Computed values

At the r2SCAN meta-GGA level, CoRuSe4 in P21/c shows a largest atomic moment of 1.20 μB, a magnetisation of 0.11 T, a size of the spin polarisation at Fermi level of 97 % and a lead of parallel spins over the best other order of 13 meV per magnetic atom.

At the r2SCAN meta-GGA level, CrNiP2 in No. 11 shows a largest atomic moment of 0.86 μB, a magnetisation of 0.00 T and a size of the spin polarisation at Fermi level of 0.0 %.

At the r2SCAN meta-GGA level, TcCl2F2 in P-421m shows a largest atomic moment of 1.64 μB, a magnetisation of 0.00 T and a lead of parallel spins over the best other order of -55 meV per magnetic atom.

At the r2SCAN+U level, double perovskite bismuth iron chromium oxide shows a largest atomic moment of 3.93 μB, a magnetisation of 0.19 T and a lead of parallel spins over the best other order of -29 meV per magnetic atom.

According to r2SCAN+U, Fe2CrSbO6 in No. 1 has a largest atomic moment of 3.41 μB, a magnetisation of 0.53 T and a lead of parallel spins over the best other order of -30.5 meV per magnetic atom.

At the r2SCAN+U+rVV10 level, CsMnCl4 in R-3 shows a largest atomic moment of 3.77 μB, a magnetisation of 0.27 T and a lead of parallel spins over the best other order of 26 meV per magnetic atom.

At the r2SCAN+U+rVV10 level, CdI2-type manganese dioxide shows a largest atomic moment of 2.70 μB, a magnetisation of 1.11 T and a lead of parallel spins over the best other order of 1 meV per magnetic atom. Measurements on MnO2 (rutile, P42/mnm) find an ordered moment of 2.34 μB (for Mn, neutron scattering).

At the r2SCAN meta-GGA level, Sr3N2(CN2)2 in No. 2 shows a largest atomic moment of 0.29 μB, a magnetisation of 0.00 T and a lead of parallel spins over the best other order of -89.1 meV per magnetic atom.

At the r2SCAN+U level, Fe4F13 in No. 12 shows a largest atomic moment of 4.10 μB, a magnetisation of 0.05 T and a lead of parallel spins over the best other order of -102 meV per magnetic atom.

According to r2SCAN meta-GGA, W4NiP in No. 124 has a largest atomic moment of 0.31 μB, a magnetisation of 0.00 T, a size of the spin polarisation at Fermi level of 0.0 % and a lead of parallel spins over the best other order of -5 meV per magnetic atom.

According to r2SCAN meta-GGA, Th2SbO2 in I4/mmm has a largest atomic moment of 0.13 μB, a magnetisation of 0.11 T, a size of the spin polarisation at Fermi level of 83 % and a lead of parallel spins over the best other order of 131 meV per magnetic atom.

According to r2SCAN+rVV10, EuBi3O4Cl4 in No. 25 (remark: the magnetic order is undecided) has a largest atomic moment of 6.02 μB, a magnetisation of 0.32 T and a lead of parallel spins over the best other order of 0.0 meV per magnetic atom.

According to r2SCAN+rVV10, CsMnWCl7 in No. 131 has a largest atomic moment of 4.35 μB, a magnetisation of 0.00 T and a lead of parallel spins over the best other order of -8.4 meV per magnetic atom.

At the r2SCAN+U level, VTcCl6 in No. 162 shows a largest atomic moment of 2.20 μB, a magnetisation of 0.00 T and a lead of parallel spins over the best other order of -119 meV per magnetic atom.

According to r2SCAN+rVV10, CsNi2Se2 in No. 139 (remark: the magnetic order is undecided) has a largest atomic moment of 0.99 μB, a magnetisation of 0.26 T, a size of the spin polarisation at Fermi level of 44 % and a lead of parallel spins over the best other order of 2 meV per magnetic atom.

According to r2SCAN meta-GGA, ScNi2Be3 in No. 191 has a largest atomic moment of 0.08 μB, a magnetisation of 0.06 T, a size of the spin polarisation at Fermi level of 18 % and a lead of parallel spins over the best other order of 1 meV per magnetic atom.

At the r2SCAN+rVV10 level, BeFeCl4 in No. 63 shows a largest atomic moment of 3.51 μB, a magnetisation of 0.00 T and a lead of parallel spins over the best other order of -6.7 meV per magnetic atom.

At the r2SCAN meta-GGA level, NaLiOs2O6 in Pc shows a largest atomic moment of 1.04 μB and a magnetisation of 0.00 T.

According to r2SCAN meta-GGA, LuFe4B in No. 191 has a largest atomic moment of 2.77 μB, a magnetisation of 1.28 T, a size of the spin polarisation at Fermi level of 7 % and a lead of parallel spins over the best other order of 26 meV per magnetic atom. When it is measured, the saturation moment per atom is 0.87 μB (CeCo4B type, 4.2 K).

At the r2SCAN meta-GGA level, BaTcO3 in No. 221 shows a largest atomic moment of 1.50 μB, a magnetisation of 0.00 T and a lead of parallel spins over the best other order of -412 meV per magnetic atom.

At the r2SCAN meta-GGA level, TlCrBr3 in No. 15 shows a largest atomic moment of 3.51 μB, a magnetisation of 0.00 T and a lead of parallel spins over the best other order of -26 meV per magnetic atom.

According to r2SCAN+D3, MgVO2(OH)2 in P21212 has a largest atomic moment of 0.84 μB, a magnetisation of 0.18 T and a lead of parallel spins over the best other order of 0.0 meV per magnetic atom.

At the r2SCAN+U level, Mn7O8 in Fm-3m shows a largest atomic moment of 4.24 μB, a magnetisation of 0.21 T and a lead of parallel spins over the best other order of -52.8 meV per magnetic atom.

At the r2SCAN meta-GGA level, Mn3GaB in Pm-3m shows a largest atomic moment of 3.03 μB, a magnetisation of 1.72 T, a size of the spin polarisation at Fermi level of 16 % and a lead of parallel spins over the best other order of 54 meV per magnetic atom.

According to r2SCAN+U, KMn3O6 in No. 10 (remark: the magnetic order is undecided) has a largest atomic moment of 3.32 μB, a magnetisation of 0.09 T and a lead of parallel spins over the best other order of -9 meV per magnetic atom.

According to r2SCAN meta-GGA, Pr6Fe13Ge in No. 140 (remark: 4f moments left out) has a largest atomic moment of 2.92 μB, a magnetisation of 0.00 T, a size of the spin polarisation at Fermi level of 0.0 % and a lead of parallel spins over the best other order of -7 meV per magnetic atom.

According to r2SCAN meta-GGA, K2NpO4 in No. 139 has a largest atomic moment of 0.93 μB, a magnetisation of 0.00 T and a lead of parallel spins over the best other order of -13 meV per magnetic atom.

At the r2SCAN+U level, KMgNiF6 in P42/mmc shows a largest atomic moment of 2.22 μB, a magnetisation of 0.00 T and a lead of parallel spins over the best other order of -74 meV per magnetic atom.

According to r2SCAN+rVV10, KNiBr3 in No. 140 has a largest atomic moment of 1.45 μB, a magnetisation of 0.00 T and a lead of parallel spins over the best other order of -195 meV per magnetic atom.

At the r2SCAN meta-GGA level, WCo2Ni in Ama2 shows a largest atomic moment of 1.26 μB, a magnetisation of 0.00 T, a size of the spin polarisation at Fermi level of 0.0 % and a lead of parallel spins over the best other order of -62 meV per magnetic atom.

At the r2SCAN meta-GGA level, GdMgTl in P-62m shows a largest atomic moment of 7.25 μB, a magnetisation of 0.35 T, a size of the spin polarisation at Fermi level of 29 % and a lead of parallel spins over the best other order of -26 meV per magnetic atom.

At the r2SCAN meta-GGA level, ReMnAl4 in No. 181 shows a largest atomic moment of 2.82 μB, a magnetisation of 0.29 T, a size of the spin polarisation at Fermi level of 72 % and a lead of parallel spins over the best other order of 45 meV per magnetic atom.